{"compound": "alpha-quartz O₂Si", "space_group": "P3₂21", "system": "complex formed by magnesium replacing silicon and an oxygen monovacancy", "method": "HSE06", "net spin magnetic moment ms at defect charge +1 [μB]": 1, "net spin magnetic moment ms at defect charge 0 [μB]": 0, "net spin magnetic moment ms at defect charge -1 [μB]": 1, "net spin magnetic moment ms at defect charge -2 [μB]": 0}
{"compound": "GaLiSe₂", "space_group": "I4̄2d", "method": "RS-DDH", "calculated Eg^dir [eV]": 3.466, "experiment": "band gap = 3.3 eV (powder, diffuse reflectance)"}
{"compound": "RhSb3", "space_group": "Im-3", "method": "OFR2", "volume [Å^3/atom]": 24.8, "experiment": "volume = 24.59 Å³/atom (diffraction)"}
{"compound": "Ga3AlN3As", "space_group": "Pm", "method": "PBEsol", "volume [Å^3/atom]": 13.5}
{"compound": "Cu₂PSe₃", "space_group": "P2₁/c", "method": "r2SCAN+rVV10", "G [GPa]": 15, "E-modulus [GPa]": 40}
{"compound": "Ge₃Ni₂O₈", "space_group": "C2/m", "method": "PBEsol+DMFT", "largest screened d-shell local moment in the paramagnetic phase [μB]": 1.899, "maximum instantaneous local moment of a d shell [μB]": 1.927}
{"compound": "AlGaO₄Zn", "space_group": "Imma", "system": "zinc monovacancy", "method": "DD-RSH-CAM", "transition level ε(4+/2+) measured from the VBM [eV]": 1.83, "transition level ε(4+/2+) measured down from the CBM [eV]": 4.95, "transition level ε(2+/+) measured down from the CBM [eV]": 4.80, "transition level ε(+/−) measured from the VBM [eV]": 2.41, "transition level ε(+/−) measured down from the CBM [eV]": 4.37}
{"compound": "Ag₃CuSe₂", "space_group": "Ibam", "method": "vdW-DF3-opt1", "calculated band gap Eg [eV]": 0.18}